Computed values

[r²SCAN] Zr2Ge3 in No. 15: ΔH_f = -0.67 eV/atom
[HSEsol] 1T-PtS2 in P-3m1: ΔH_f = -0.48 eV/atom; vs expt.: formation enthalpy -26 kcal/mol (298 K)
[GGA-PBEsol] α-Ti3AlC2: ΔH_f = -0.83 eV/atom
[optB88-vdW] tetragonal PbWO4: ΔH_f = -2.15 eV/atom; vs expt.: formation enthalpy -1121 kJ/mol (298 K, Kubaschewski's thermochemical tables)
[PET-OMAD-S (machine-learned potential)] In4AlN5 in No. 160: ΔH_f = -0.23 eV/atom
[r²SCAN+rVV10] BaCdSbI in R-3m: ΔH_f = -1.16 eV/atom
[SCAN] Au2HgSiSe4 in I-42m (remark: doubtful: it includes the strain energy of another functional's geometry): ΔH_f = -0.13 eV/atom
[GGA-PBEsol] RuCo3Ni2 in No. 38: ΔH_f = 0.07 eV/atom
[r²SCAN] CoNi2Ga2Ge in Cmmm: ΔH_f = -0.26 eV/atom
[r²SCAN] rock-salt ScP: ΔH_f = -1.69 eV/atom; vs expt.: formation enthalpy -343 kJ/mol, or -1.78 eV/atom (298 K, Knudsen effusion at 1767-2209 K)
[r²SCAN+rVV10] GeSb4Se7 in P-3m1: ΔH_f = -0.26 eV/atom
[r²SCAN] PtSnS in P213: ΔH_f = -0.66 eV/atom
[r²SCAN+rVV10] SbI5F6 in No. 2: ΔH_f = -1.45 eV/atom
[GGA-PBEsol] W2Mo2Ru3Pt in No. 35: ΔH_f = -0.07 eV/atom
[r²SCAN0] Ba(IO3)2·H2O in No. 15: ΔH_f = -1.06 eV/atom; vs expt.: formation enthalpy -316 kcal/mol for Ba(IO3)2(H2O) (298 K)
[r²SCAN] HfTi2Mn8Zn in No. 156 (remark: doubtful: a missing or small moment may come from starting with too little spin, or none): ΔH_f = 0.09 eV/atom